{"formula": "orthorhombic HfGeTe4", "sg": "Cmc21", "case": "temperature: 600, bands: hse06, carriers: holes, doping: 19", "xc": "perturbation theory (r2SCAN)", "ε∞ used in AMSET": 13.3}
{"formula": "cubic Co (cobalt)", "sg": "Im-3m", "xc": "PBEsol", "remark": "doubtful: the cell is unstable against strain in DFT", "elastic constant C11 [GPa]": 207.8, "elastic constant C12 [GPa]": 257.1, "elastic constant C44 [GPa]": 159.0}
{"formula": "monoclinic MoW2S5Se", "sg": "Cm", "case": "isolated sheet, 2 layers", "xc": "PBE+D3(BJ)", "cleavage energy [J/m²]": 0.6}
{"formula": "tetragonal Al2AsSb", "sg": "P-4m2", "case": "-1% biaxial strain in the (001) plane", "xc": "PET-OMat-S (machine-learned potential)", "strain energy Es [meV/atom]": 1.508, "⟨σ∥⟩ (tension positive) [GPa]": -0.906}
{"formula": "rhombohedral KSbTe2", "sg": "R-3m", "case": "temperature: 300, carriers: holes, doping: 19", "xc": "strained cells' stresses (r2SCAN+rVV10)", "longitudinal elastic stiffness given to AMSET [GPa]": 56}
{"formula": "α-ruthenium tetraphosphide", "xc": "HSE06", "theoretical band gap Eg [eV]": 1.5, "experimental value": "band gap = 0.38 eV (r, CdP4 type, powder, 300 to 500 K, thermal gap, twice the resistivity activation energy, resistivity vs temperature)"}
{"formula": "trigonal Ta2SnO6", "sg": "P-31m", "xc": "HSE06", "magnetic moment [μ_B/atom]": 0.0}
{"formula": "cubic Li2NaSb", "sg": "Fm-3m", "xc": "HSE06", "theoretical minimum direct energy gap [eV]": 2.41}
{"formula": "orthorhombic BiGd4O4Br", "sg": "Cmmm", "xc": "r2SCAN+rVV10", "theoretical band gap Eg [eV]": 1.8}
{"formula": "B1 niobium monoxide", "xc": "r2SCAN", "site magnetic moment (max.) [Bohr magnetons]": 0.78, "net magnetization [T]": 0.00, "Fermi-level spin polarization magnitude [%]": 0.0, "energy change from FM to the most stable non-FM ordering [meV per magnetic atom]": -47.6}
{"formula": "orthorhombic YF3", "sg": "Pnma", "xc": "r2SCAN0", "theoretical minimum direct energy gap [eV]": 11.64, "mass per unit volume [g cm⁻³]": 5.13, "decomposition energy (negative if stable) [meV/atom]": -1101, "experimental value": "density = 5.069 g/cm³ (orthorhombic YF3 type, X-ray density, X-ray diffraction)"}
{"formula": "orthorhombic SnGa4TeSe3", "sg": "Pnma", "xc": "r2SCAN+rVV10", "formation energy from the elements [eV/atom]": -0.5}
{"formula": "trigonal Cd(IO3)2 (cadmium iodate)", "sg": "P3", "xc": "r2SCAN", "compression modulus [GPa]": 28}
{"formula": "orthorhombic ZrLiP", "sg": "Pnma", "xc": "r2SCAN", "mass per unit volume [g cm⁻³]": 4.59, "energy of cohesion [eV/atom]": 4.62, "density of states at the Fermi level [per eV per atom]": 0.329}
{"formula": "rhombohedral Ga2CO (11-20)", "sg": "R3m", "case": "4.9 Å film", "xc": "PBE", "surface ionization potential [eV]": 4.9}
{"formula": "BaNiCuP2", "sg": "I-4m2", "xc": "PBEsol", "mass per unit volume [g cm⁻³]": 5.93, "density of states at the Fermi level [per eV per atom]": 0.64}
{"formula": "Na5Sr2Sb3", "sg": "I4/mmm", "xc": "r2SCAN", "mass per unit volume [g cm⁻³]": 3.66, "decomposition energy (negative if stable) [meV/atom]": 35, "energy of cohesion [eV/atom]": 2.48}
{"formula": "cubic MgNaAs", "sg": "F-43m", "xc": "HSE06", "theoretical band gap Eg [eV]": 1.7}
{"formula": "CaMgZnBi2", "sg": "P3m1", "xc": "HSE06", "theoretical minimum direct energy gap [eV]": 0.18}
{"formula": "orthorhombic Ca2BaF6", "sg": "Immm", "xc": "HSE06", "theoretical minimum direct energy gap [eV]": 9.00}
{"formula": "cubic MgCaCs2Cl6", "sg": "Fm-3m", "xc": "r2SCAN+rVV10", "cesium p-band centre (occupied states only) [eV]": -5.76}
{"formula": "tetragonal SnPbK2Br6", "sg": "P4/mmm", "case": "on the lattice of K2PbSnI6", "xc": "HSE06@PBE", "theoretical band gap Eg [eV]": 2.3}
{"formula": "cubic perovskite sodium zinc fluoride", "xc": "PBEsol", "lowest ω_opt(Γ) (< 0 if imaginary) [cm-1]": -82.77, "direction-averaged optical dielectric constant": 2.259, "orientationally averaged refractive index in the long-wavelength limit": 1.503, "optical anisotropy Δn (ne − no)": 0.000, "experimental value": "NaZnF3 (Pnma): refractive index = 1.44 (powder, at 589 nm, grain immersion in white light)"}
{"formula": "CsLiHg2S3", "sg": "Pmm2", "xc": "HSE06", "theoretical minimum direct energy gap [eV]": 1.88}
{"formula": "cubic Al2CuAg", "sg": "Fm-3m", "case": "on the lattice of RhCuAl2", "xc": "PBE", "theoretical band gap Eg [eV]": 0.0}
{"formula": "CsKCl2", "sg": "P4/mmm", "xc": "PBEsol", "compression modulus [GPa]": 16}
{"formula": "tetragonal GaBP2", "sg": "P-4m2", "case": "-0.5% biaxial strain in the (001) plane", "xc": "optB88-vdW", "strain energy Es [meV/atom]": 0.554, "⟨σ∥⟩ (tension positive) [GPa]": -1.085}
{"formula": "cubic potassium magnesium chloride", "xc": "r2SCAN", "mass per unit volume [g cm⁻³]": 2.29, "experimental value": "KMgCl3 (phase not stated): density = 2.2 g/cm³"}
{"formula": "monoclinic MgTi2O10P2", "sg": "P21/c", "xc": "r2SCAN+rVV10", "mass per unit volume [g cm⁻³]": 3.31, "decomposition energy (negative if stable) [meV/atom]": -8, "energy of cohesion [eV/atom]": 6.12}
{"formula": "orthorhombic Al2Hf", "sg": "Cmmm", "xc": "r2SCAN", "electrical resistivity due to phonon scattering at 300 K in the direction of highest conductivity, calculated with r²SCAN [μΩ cm]": 11.42, "ρ_max/ρ_min over crystal directions in r2SCAN": 1.73, "Ziman resistivity ρe-ph at T = 77 K (r²SCAN) [μΩ cm]": 1.97, "r2SCAN phonon-limited TCR at 300 K [% per K]": 0.381, "Drude relaxation time at 300 K (r2SCAN) [fs]": 20.9, "r2SCAN plasma frequency [eV]": 3.96}
{"formula": "tetragonal CuLiO", "sg": "I4/mmm", "xc": "r2SCAN+rVV10", "atomic volume [Å3/atom]": 11, "experimental value": "volume = 11.50 Å³/atom (diffraction)"}
{"formula": "LaYO3", "sg": "P3m1", "xc": "PBEsol", "remark": "doubtful", "hole effective mass (harmonic mean over directions) [mₑ]": 1.121}